DFT results

Formula	Symmetry	Case	Functional	Remark	Result	experiment
CuAlTe2 (110) (I-42d) grown on InAs (110) (F-43m)	-	-	r2SCAN+rVV10 with HSE06 band edges	this method missed its lab check	barrier height for electrons going from the substrate to the film 1.75 eV	-
Y2ZrIn	P4/mmm	-	r2SCAN	-	yttrium 4d occupation number per atom 2.1; centre of gravity of the occupied Y 4d states with respect to the Fermi energy -1.42 eV; zirconium 4d occupation number per atom 3.0; centre of gravity of the occupied Zr 4d states with respect to the Fermi energy -1.26 eV; indium 5s occupation number per atom 1.1; centre of gravity of the occupied In 5s states with respect to the Fermi energy -5.85 eV	-
Bi2HgNpO8	Cmmm	-	r2SCAN	-	formation energy per atom -1.54 eV/atom	-
Bi2O3	R-3c	-	PET-OMat-S+D3(BJ) (machine-learned potential)	-	mean phonon thermal conductivity κ_ph at a temperature of 300 K 2.687 W m-1 K-1; in-plane (⊥ c) lattice thermal conductivity at 300 K 2.636 W m-1 K-1; c-axis κ_lat at 300 K 2.788 W m-1 K-1; isotropic average of the lattice thermal conductivity tensor at 300 K in the absence of isotopic disorder 2.687 W m-1 K-1	-
LaPt4Zn6	P-6m2	-	r2SCAN	-	formation energy per atom -0.68 eV/atom	-
NiCoF4	Cmmm	-	r2SCAN+U	-	electron effective mass 17.00 m0	-
In2AlBN4	Pm	-	MACE-MPA-0 (machine-learned potential)	-	formation energy per atom -0.33 eV/atom	-
Fr2KV3F12	R-3	-	r2SCAN+U	-	magnetisation μ_0M 0.22 T	-
SrPdSn2Si	I4mm	-	HSE06	-	calculated band gap E_g 0.00 eV	-
In4SeS5	Pmmn	-	r2SCAN+rVV10	-	average In Bader charge 1.39 e; average Se Bader charge -0.78 e; average S Bader charge -0.95 e	-
Rb3Sc(BO3)2	P-3m1	-	r2SCAN	-	basal-plane hole effective mass 1.3 m0	-
Sn2P2Se6	P21/c	-	B3LYP	it relaxed far from the starting structure	cell volume per atom 30.8 Å^3/atom	volume = 25.25 Å³/atom (diffraction)
BaYAu2	P4/mmm	-	PET-OMat-S (machine-learned potential)	without LO-TO splitting	top zone-centre optical mode 127 cm⁻¹	-
o-DyMnO3	-	-	r2SCAN+U	-	dysprosium 5d occupation number per atom 1.2; occupied Dy 5d band center relative to the valence band maximum -4.40 eV; manganese 3d occupation number per atom 4.9; occupied Mn 3d band center relative to the valence band maximum -4.25 eV; oxygen 2p occupation number per atom 5.0; occupied O 2p band center relative to the valence band maximum -3.85 eV	-
ThZrBi	I4/mmm	-	r2SCAN+rVV10	-	net spin moment 0.00 μB/atom	-
PdSnSe4	C2/m	-	HSE06 with spin–orbit coupling	-	300 K conductivity-to-relaxation-time ratio (undoped) 0.0048 ×10¹⁸ per Ω m s; 600 K conductivity-to-relaxation-time ratio (undoped) 0.31 ×10¹⁸ per Ω m s; 900 K conductivity-to-relaxation-time ratio (undoped) 1.6 ×10¹⁸ per Ω m s	-
ZnGaAlS2O2	C2	-	r2SCAN	-	frequency of the lowest Γ-point optical mode (negative values denote imaginary frequencies) 109.1 cm⁻¹	-
Rb3CeNp2S6	C2/m	-	r2SCAN+rVV10	-	DOS effective mass m_d* of the conduction band 0.81 m0; effective conduction band density of states (300 K) 1.8e+19 per cm³; gap to the next-higher conduction band in the same spin channel 0.19 eV; opposite-spin CB edge relative to the overall CB minimum 0.32 eV; hole mass 18 m0; valence-band density-of-states effective mass 10 m0	-
Sc6Ge2PTe3	C2/m	-	r2SCAN	-	plasma frequency 2.86 eV; square root of the mean-square Fermi velocity 5.47 ×10⁵ m/s; resistivity–mean free path product (ρλ) 33.6 ×10⁻¹⁶ Ω m²; ħω_p,min 2.45 eV; maximum plasma frequency 3.07 eV; resistivity–mean free path product along the best axis 29.9 ×10⁻¹⁶ Ω m²	-
NaTl3Br4	Cmmm	+3% uniaxial strain along [010]	PBEsol	-	cell volume per atom 34.0 Å^3/atom	-
Hf3WN4	Pm-3m	-	r2SCAN	the magnetic order is undecided	net spin moment 0.04 μB/atom	-
Fe5Zn2Al	I4/mmm	-	r2SCAN	-	ε_2 at 0.5 eV excluding the intraband (Drude) term 71; ε_2 at 0.75 eV excluding the intraband (Drude) term 68; ε_2 at 1 eV excluding the intraband (Drude) term 58; ε_2 at 1.25 eV excluding the intraband (Drude) term 31; ε_2 at 1.5 eV excluding the intraband (Drude) term 21; ε_2 at 2 eV excluding the intraband (Drude) term 18	-
Sr2Pt3Zn6	P-62m	-	r2SCAN	-	plasma frequency 5.02 eV; square root of the mean-square Fermi velocity 7.81 ×10⁵ m/s; resistivity–mean free path product (ρλ) 16.0 ×10⁻¹⁶ Ω m²; ħω_p,min 4.77 eV; maximum plasma frequency 5.13 eV; resistivity–mean free path product along the best axis 15.8 ×10⁻¹⁶ Ω m²	-
Fe2Rh	I4/mmm	-	r2SCAN	-	cell volume per atom 12.8 Å^3/atom	-